First-principles data

## BeCu2GeS4 (I-42m)
DFT-r2SCAN results
LTC in the direction of easiest heat flow at 300 K from the phonon Boltzmann equation at the r2SCAN level: 9.48 W/m-K

## zircon GeO4Th, temperature: 300
DFT-r2SCAN results
LTC in the direction of easiest heat flow at 300 K from the phonon Boltzmann equation at the r2SCAN level: 12.18 W/m-K
average LTC at 300 K excluding isotope scattering, from r2SCAN Boltzmann transport calculations: 11.21 W/m-K
Γ_4ph/Γ_total of heat-carrying phonons at 300 K (r2SCAN, BTE): 4.2 %
κ-weighted median phonon MFP (r2SCAN, BTE, 300 K): 55.9 nm
r2SCAN-BTE κ_l ∥ a at 300 K: 10.67 W/m-K
lattice thermal cond. κ_latt ∥ b (T = 300 K, r2SCAN, Boltzmann eq.): 10.67 W/m-K

## AsRuTe (P2_1/c)
DFT-r2SCAN results
LTC in the direction of easiest heat flow at 300 K from the phonon Boltzmann equation at the r2SCAN level: 23.79 W/m-K

## grossite (Al4CaO7)
DFT-r2SCAN results
LTC in the direction of easiest heat flow at 300 K from the phonon Boltzmann equation at the r2SCAN level: 12.25 W/m-K

## MgIn2SnAs4 (I-42m)
r2SCAN+rVV10 results
LTC in the direction of easiest heat flow at 300 K from the phonon Boltzmann equation at the r2SCAN level: 12.61 W/m-K

## layered alpha-AlLiO2, temperature: 300, grain: 20
DFT-r2SCAN results
LTC in the direction of easiest heat flow at 300 K from the phonon Boltzmann equation at the r2SCAN level: 30.40 W/m-K
average LTC at 300 K excluding isotope scattering, from r2SCAN Boltzmann transport calculations: 24.86 W/m-K
Γ_4ph/Γ_total of heat-carrying phonons at 300 K (r2SCAN, BTE): 15.3 %
κ-weighted median phonon MFP (r2SCAN, BTE, 300 K): 15.9 nm
r2SCAN-BTE κ_l ∥ a at 300 K: 30.40 W/m-K
lattice thermal cond. κ_latt ∥ b (T = 300 K, r2SCAN, Boltzmann eq.): 30.40 W/m-K
experiment: AlLiO2 (P41212): thermal conductivity 13.5 W/(m K) (300 K, experimental value quoted from Ortiz et al.)

## GaLiO2 (I-42d), temperature: 300
DFT-r2SCAN results
LTC in the direction of easiest heat flow at 300 K from the phonon Boltzmann equation at the r2SCAN level: 32.35 W/m-K
average LTC at 300 K excluding isotope scattering, from r2SCAN Boltzmann transport calculations: 25.46 W/m-K
Γ_4ph/Γ_total of heat-carrying phonons at 300 K (r2SCAN, BTE): 4.0 %
κ-weighted median phonon MFP (r2SCAN, BTE, 300 K): 78.1 nm
r2SCAN-BTE κ_l ∥ a at 300 K: 21.09 W/m-K
lattice thermal cond. κ_latt ∥ b (T = 300 K, r2SCAN, Boltzmann eq.): 21.09 W/m-K
experiment: GaLiO2 (Pna21): thermal conductivity 17 W/(m K) (single crystal, 295 K, 3-omega)

## AlPS3Zn3 (Amm2), temperature: 300
DFT-r2SCAN results
LTC in the direction of easiest heat flow at 300 K from the phonon Boltzmann equation at the r2SCAN level: 18.42 W/m-K
average LTC at 300 K excluding isotope scattering, from r2SCAN Boltzmann transport calculations: 17.30 W/m-K
Γ_4ph/Γ_total of heat-carrying phonons at 300 K (r2SCAN, BTE): 9.9 %
κ-weighted median phonon MFP (r2SCAN, BTE, 300 K): 298.8 nm
r2SCAN-BTE κ_l ∥ a at 300 K: 18.42 W/m-K
lattice thermal cond. κ_latt ∥ b (T = 300 K, r2SCAN, Boltzmann eq.): 16.13 W/m-K

## ZnSi7P2 (P-4m2), temperature: 300, grain: 20
DFT-r2SCAN results
LTC in the direction of easiest heat flow at 300 K from the phonon Boltzmann equation at the r2SCAN level: 46.96 W/m-K
average LTC at 300 K excluding isotope scattering, from r2SCAN Boltzmann transport calculations: 40.07 W/m-K
Γ_4ph/Γ_total of heat-carrying phonons at 300 K (r2SCAN, BTE): 5.5 %
κ-weighted median phonon MFP (r2SCAN, BTE, 300 K): 197.6 nm
r2SCAN-BTE κ_l ∥ a at 300 K: 46.96 W/m-K
lattice thermal cond. κ_latt ∥ b (T = 300 K, r2SCAN, Boltzmann eq.): 46.96 W/m-K

## Al2AuCuTe4 (I-42m), temperature: 300
DFT-r2SCAN results
LTC in the direction of easiest heat flow at 300 K from the phonon Boltzmann equation at the r2SCAN level: 1.27 W/m-K
average LTC at 300 K excluding isotope scattering, from r2SCAN Boltzmann transport calculations: 1.11 W/m-K
Γ_4ph/Γ_total of heat-carrying phonons at 300 K (r2SCAN, BTE): 24.0 %
κ-weighted median phonon MFP (r2SCAN, BTE, 300 K): 7.6 nm
r2SCAN-BTE κ_l ∥ a at 300 K: 1.27 W/m-K
lattice thermal cond. κ_latt ∥ b (T = 300 K, r2SCAN, Boltzmann eq.): 1.27 W/m-K

## AgAlTeS (Cc)
r2SCAN+rVV10 results
LTC in the direction of easiest heat flow at 300 K from the phonon Boltzmann equation at the r2SCAN level: 1.31 W/m-K

## ordered Sr0.8Ca0.2O (I4/m)
DFT-r2SCAN results
LTC in the direction of easiest heat flow at 300 K from the phonon Boltzmann equation at the r2SCAN level: 6.60 W/m-K

## MoN2Ti (P6_3/mmc), temperature: 300, grain: 20
DFT-r2SCAN results
remark: without scattering by electrons; metallic, and in good metals electrons carry most of the heat; the lattice part leaves out scattering by electrons, so may be too high
LTC in the direction of easiest heat flow at 300 K from the phonon Boltzmann equation at the r2SCAN level: 7.75 W/m-K
average LTC at 300 K excluding isotope scattering, from r2SCAN Boltzmann transport calculations: 7.67 W/m-K
r2SCAN-BTE κ_l ∥ a at 300 K: 7.75 W/m-K
lattice thermal cond. κ_latt ∥ b (T = 300 K, r2SCAN, Boltzmann eq.): 7.75 W/m-K
lattice contribution to the c-axis thermal conductivity at 300 K from Boltzmann transport theory at the r2SCAN level: 5.86 W/m-K

## MgO5Zr2 (Cmcm)
DFT-r2SCAN results
LTC in the direction of easiest heat flow at 300 K from the phonon Boltzmann equation at the r2SCAN level: 10.25 W/m-K

## spinel MgTe4Y2
DFT-r2SCAN results
LTC in the direction of easiest heat flow at 300 K from the phonon Boltzmann equation at the r2SCAN level: 3.87 W/m-K

## Al2Be2O5 (Cm), temperature: 300
DFT-r2SCAN results
LTC in the direction of easiest heat flow at 300 K from the phonon Boltzmann equation at the r2SCAN level: 41.67 W/m-K
average LTC at 300 K excluding isotope scattering, from r2SCAN Boltzmann transport calculations: 30.10 W/m-K
Γ_4ph/Γ_total of heat-carrying phonons at 300 K (r2SCAN, BTE): 5.0 %
κ-weighted median phonon MFP (r2SCAN, BTE, 300 K): 62.2 nm
r2SCAN-BTE κ_l ∥ a at 300 K: 32.91 W/m-K
lattice thermal cond. κ_latt ∥ b (T = 300 K, r2SCAN, Boltzmann eq.): 41.67 W/m-K